compound  symmetry  case  functional  remark  result  observed
Al4La17Si9N33  F-43m  -  HSE06  -  calculated min. direct gap 2.68 eV; calculated band gap with SOC 2.68 eV  -
TiCrSe4  P2/m  -  r²SCAN+rVV10  -  volume dependence of the magnetic moment, ∂ln m/∂ln V 0.29; bulk modulus 30.9 GPa  -
RbFrAt2O6  Pm  -  r2SCAN  -  rubidium 4p occupation number per atom 6.0; occupied Rb 4p band center relative to the valence band maximum -9.06 eV; astatine 6p occupation number per atom 2.0; occupied At 6p band center relative to the valence band maximum -4.79 eV; oxygen 2p occupation number per atom 5.0; occupied O 2p band center relative to the valence band maximum -1.96 eV  -
ScBa2O3F  I4mm  holes  r²SCAN with spin–orbit coupling  -  Seebeck coefficient (1e+18 cm⁻³ doping, 900 K) 789 μV/K; Seebeck coefficient (1e+19 cm⁻³ doping, 900 K) 591 μV/K; Seebeck coefficient (1e+20 cm⁻³ doping, 900 K) 393 μV/K; Seebeck coefficient (1e+21 cm⁻³ doping, 900 K) 206 μV/K  -
KGeBiI6  P312  -  HSE06  -  calculated electronic band gap 3.00 eV  -
CaZnOS  P63mc  -  r²SCAN0  -  volume per atom 17.2 Å^3/atom  -
delafossite copper indium oxide  R-3m  copper-site titanium (Ti(Cu)), 1 in 7  HSE06  doubtful: it includes the strain energy of another functional's geometry  substitution energy E_sub -0.55 eV  -
Hf2Sn2S5Se3  P3m1  neutral Hf interstitial, 48-atom cell  LDA  -  calculated occupied-unoccupied gap 0.000 eV  -
Cd5S4Te  I-4m2  -  SevenNet-0 (machine-learned potential)  -  lowest zone-center optical phonon frequency (negative if imaginary) 31.44 cm-1  -
Pd2FeV  P4/mmm  -  r2SCAN  -  Im ε_inter at ħω = 3 eV 15; Im ε_inter at ħω = 5 eV 7.1  -
KCsS  R-3m  on the lattice of CsRbS  TASK  -  calculated lowest direct bandgap 4.821 eV  -
Tl4MnBr6  P4/mnc  -  r²SCAN+U+rVV10  -  Neel temperature 1.3 K; magnetic transition temperature from mean-field theory (MFT) 1.9 K; TCW -3.6 K; bandwidth of the spin-wave dispersion 0.23 meV; max. magnon speed 0.14 km s⁻¹  -
Mg2Ag3Al  Cmcm  -  r2SCAN  -  closest Ag–Al contact distance 2.81 Å; closest Mg–Ag contact distance 2.84 Å  -
Ti0.077Si0.923C  F-43m  random alloy  HSE06  -  calculated band gap with SOC 2.38 eV; calculated bowing parameter b of the energy gap -0.72 eV  -
montroydite (mercury(II) oxide)  Pnma  +2% biaxial strain in the (001) plane  HISS  -  calculated electronic band gap 3.23 eV  unstrained HgO (Pnma): band gap 2.19 eV (powder, photoconductivity)
VOs  Pm-3m  -  r2SCAN  -  volume dependence of the magnetic moment, ∂ln m/∂ln V 2.95; bulk modulus 293 GPa  -
Pd2MgSi  Cmcm  -  r2SCAN  -  volume per atom 15.3 Å^3/atom  -
MnNiPd2  I4/mmm  -  r²SCAN with spin–orbit coupling  -  Ni orbital magnetic moment (spin quantization axis along [110]) 0.099 μ_B; local orbital moment on Ni for spin quantisation along the c axis 0.083 μ_B  -
bismuth(III) oxide  R-3c  -  r²SCANh  -  electronic part of the relative permittivity (εel) 5.88; lowest zone-center optical phonon frequency 74 cm-1; highest optical phonon frequency for q → 0 including the nonanalytic term 551 cm-1  -
Y2TiMoCSi2  P1  -  r2SCAN  -  net spin moment 0.06 μB/atom  -
Lu11Y12HfO48 (001) surface  P1  -  r2SCAN  -  surface energy per unit area 1.11 J/m²  -
SrY2Ir9  R-3m  -  r2SCAN  -  unscreened plasma frequency 3.05 eV; square root of the mean-square Fermi velocity 2.65 ×10⁵ m/s; bulk resistivity × electron mean free path 15.4 ×10⁻¹⁶ Ω m²; ωp,min 3.00 eV; largest principal plasma frequency 3.07 eV; ρλ product along the best axis 15.2 ×10⁻¹⁶ Ω m²  -
TmZr2Sn  Cmcm  -  PBEsol  -  logarithmically averaged phonon energy ħω_log 13.5 meV; electron–phonon coupling constant times mean square phonon energy 66 meV²  -
CaIr6Al12  R-3m  -  r2SCAN  -  average interband ε₂ between 800 and 2500 nm 28  -
Zn13Ag3  Amm2  -  r2SCAN  -  volume per atom 14.7 Å^3/atom  -
chalcostibite CuSbS2  Pnma  -1.5% uniaxial strain along [100]  r2SCAN  -  lowest zone-center optical phonon frequency (negative if imaginary) 34.01 cm-1; lattice thermal conductivity (κxx + κyy + κzz)/3 at 300 K 3.197 W m-1 K-1; isotopically pure lattice thermal conductivity κ_pure at 300 K, averaged over x, y and z 3.207 W m-1 K-1  unstrained CuSbS2 (Pnma): thermal conductivity 1.5 W/(m K) (300 K)
Sc2Ge5  Pmmn  -  r2SCAN  -  Im ε_inter at ħω = 3 eV 17; Im ε_inter at ħω = 5 eV 9.3  -
I-42d CuGaSe2(110) covered by Pnma LaAsTe(100)  -  -  r²SCAN+rVV10 with HSE06 band edges  -  band offset VBM(LaAsTe) − VBM(CuGaSe2) 0.96 eV; band offset CBM(LaAsTe) − CBM(CuGaSe2) 0.05 eV  -
NaLaTe2  R-3m  -  PET-OMat-S (machine-learned potential)  -  E_form -1.42 eV/atom  -
MgAg2SiTe4  I-42m  neutral vacancy on the magnesium sublattice (V(Mg)), Mg-rich  r²SCAN+rVV10  -  energy of formation with atoms fixed at their unrelaxed positions 3.15 eV  -
Ru2LaKO6  P4/mmm  -  SCAN  -  net spin moment 0.40 μB/atom  -
LaLuTa2O8  C2  -  MACE-MPA-0 (machine-learned potential)  -  lowest zone-center optical phonon frequency (negative if imaginary) 86.75 cm-1  -